Simulation summary

- SmMn4Cu3O12 in Im-3, no. 204: PBE+U lattice parameter a 7.441 Å
- Na2Te in Fm-3m: rVV10 lattice parameter a 7.298 Å; vs measured: a = 7.3 Å (diffraction)
- Tl3AsS4 fangite: r2SCAN+D4 lattice parameter a 8.972 Å, unit-cell parameter b 10.883 Å, c 9.178 Å; vs measured: a = 8.894, b = 10.855, c = 9.079 Å (diffraction, on the paper's own axes)
- PbTaSe2 in P-6m2, no. 187: revPBE lattice parameter a 3.506 Å, c 9.587 Å; vs measured: a = 3.45, c = 9.35 Å (alpha phase, hexagonal, X-ray diffraction)
- Mg3La3Pt2Pd in P-62m, no. 189: r²SCAN lattice parameter a 7.703 Å, c 4.140 Å, ρ_calc 7.698 g/cm3, average nearest-neighbour interatomic distance 2.926 Å, smallest first-neighbour distance of magnesium 2.749 Å, maximum first-shell Mg–neighbour separation r_max 3.488 Å
- Te4O9 in R-3, no. 148: r2SCAN+rVV10 lattice parameter a 9.314 Å; vs measured: a = 9.32, c = 14.486 Å (diffraction)
- wurtzite cadmium telluride in P63mc, no. 186: r²SCAN lattice parameter a 4.632 Å, c 7.597 Å, ρ_calc 5.647 g/cm3, average nearest-neighbour interatomic distance 2.839 Å, smallest first-neighbour distance of tellurium 2.839 Å, maximum first-shell Te–neighbour separation r_max 2.844 Å; vs measured: a = 4.57, c = 7.47 Å (hexagonal), density = 5.9 g/cm³ (wurtzite, 300 K)
- cubic calcium zirconate: MS2 lattice parameter a 4.111 Å; vs measured: a = 4.02 Å (diffraction)